Computed values

Within r2SCAN with HSE06 band edges, Fe incorporated on the Be sublattice in wurtzite BeTe is found to have a ZPL for capture of a valence-band hole (initial charge state -1) of 1.61 eV, a lattice relaxation energy for hole capture by the -1 charge state of 0.10 eV, an emission peak energy for radiative hole capture in charge state -1 of 1.51 eV and a full width at half maximum of the emission band at 300 K for hole capture at charge -1 of 0.17 eV.
Within r2SCAN, tetragonal CuGaPt2 in P4/mmm is found to have a minimum optical phonon frequency ω_min at the Γ point (imaginary modes negative) of 82.77 cm⁻¹.
Within r2SCAN, a neutral B-site vacancy in cubic BCa2Rh6 in Fm-3m (36-atom supercell, elemental reference states) is found to have a formation energy of 2.68 eV.
monoclinic CoNi4Pt in P2/m was studied in HSE06 (remark: doubtful: it relaxed to a cell whose proportions differ from the given one's by over 8%), where its volume per atom equals 12.2 Å^3/atom.
Within r2SCAN with HSE06 band edges, a Mg interstitial in huntite C4CaMg3O12 (remark: further charges may be stable) is found to have a full width at half maximum of the emission band at 300 K for hole capture at charge +1 of 1.18 eV.
Within r2SCAN, the Al(2p) photoemission peak of tetragonal AlO4V2 in I41/amd (reference: aluminium, in space group 225) is found to have an EB referred to the Fermi level of 74.09 eV, a core-level binding energy shift of 1.39 eV, an initial-state CLS of -0.22 eV and a relaxation contribution to the binding energy shift of 1.61 eV.
SrPo in Fm-3m was studied in r2SCAN, where its heat of formation equals -1.77 eV atom⁻¹.
Within r2SCAN+rVV10, monoclinic C10H13Cl3CoN4 in Cc is found to have a formation energy relative to the convex hull of 168 meV/atom, a cohesive energy per atom of 4.63 eV atom⁻¹ and a theoretical density of 1.75 g cm⁻³.
Within r2SCAN+U, monoclinic C2Na5Ni2O14P2 in Pm is found to have a hole effective mass along a direction 3° from [101] of 16 m_e and a hole effective mass along a direction 28° from [10−1] of 37 m_e.
Ir incorporated on the Mg sublattice in orthorhombic Cu2MgS4Si in Pmn21 (1 in every 4 substituted) was studied in LDA (remark: doubtful: it includes the strain energy of another functional's geometry), where its energy of substitution equals 4.73 eV.
Na3CeAc2Se6 in C2/m was studied in HSE06, where its computed smallest valence-to-conduction band separation at the same k-point equals 3.19 eV.
monoclinic Ba2Cu2Zn3 in C2/m was studied in r2SCAN, where its distance between the nearest copper and zinc atoms equals 2.49 Å and its distance between the nearest barium and copper atoms equals 3.20 Å.
hexagonal Ba2Mg12Pt7 in P-6 was studied in r2SCAN, where its Ba 5p PDOS per atom integrated over occupied states equals 6.0, its barycentre of the filled part of the Ba 5p band referenced to the Fermi energy equals -13.56 eV, its Pt 5d PDOS per atom integrated over occupied states equals 9.5 and its barycentre of the filled part of the Pt 5d band referenced to the Fermi energy equals -3.17 eV.
trigonal Hf2N4WZr in P3m1 was studied in PBEsol (remark: without LO-TO splitting), where its highest optical phonon frequency at Γ equals 618 cm⁻¹.
monoclinic F8Fr2Zn3 in C2/m was studied in r2SCAN, where its avg. Bader charge (Fr) equals 0.94 e, its avg. Bader charge (Zn) equals 1.50 e and its avg. Bader charge (F) equals -0.80 e.
orthorhombic AgC4N3 in Ima2 was studied in HLE16 (remark: doubtful), where its hole effective mass mh* harmonically averaged over directions equals 3.247 m_e.
Sr3In2Ge3O12 in Ia-3d (at 300 K) was studied in r2SCAN, where its phonon thermal conductivity (κph) equals 6.1 W/mK, its κL (isotopically pure) equals 6.7 W/mK, its lattice thermal conductivity including grain-boundary scattering (100 nm grains) equals 3.8 W/mK, its lattice thermal diffusivity equals 2.5 mm²/s, its isochoric volumetric heat capacity equals 2.39 MJ/(m³ K) and its heat-capacity-weighted anharmonic linewidth (% of frequency) equals 1.4.
Within r2SCAN, tetragonal BGaSb2Si4 in I-4 is found to have a mean density of states in a window of roughly ±0.2 eV centred on EF of 0.030 states/eV per atom.
Within r2SCAN+U, triclinic Ba2Cu2F12V in P-1 is found to have a formation energy relative to the convex hull of 6 meV/atom and a theoretical density of 4.93 g cm⁻³.
When AuCs (Pm-3m) is measured, the optical gap is 2.6 eV (optical absorption). orthorhombic AuCs in Cmcm was studied in r2SCAN, where its r2SCAN Eg w/o SOC equals 0.42 eV.
rhombohedral C3Sc3Y (41-50) in R3c was studied in r2SCAN (remark: perhaps lowered by a distortion), where its surface energy σ equals 1.73 J/m2.
Within WC, hexagonal CInTiV in P63mc is found to have a mean density of states in a window of roughly ±0.2 eV centred on EF of 0.626 states/eV per atom.
Within r2SCAN, SrLaAl in Cmcm is found to have a La 5d PDOS per atom integrated over occupied states of 2.3, a barycentre of the filled part of the La 5d band referenced to the Fermi energy of -1.08 eV, a La 4f PDOS per atom integrated over occupied states of 0.1, a barycentre of the filled part of the La 4f band referenced to the Fermi energy of -0.80 eV, an Al 3p PDOS per atom integrated over occupied states of 2.3 and a barycentre of the filled part of the Al 3p band referenced to the Fermi energy of -1.38 eV.
La2ZnSn in P21/m was studied in r2SCAN, where its distance between the nearest zinc and tin atoms equals 2.80 Å and its distance between the nearest lanthanum and zinc atoms equals 3.22 Å.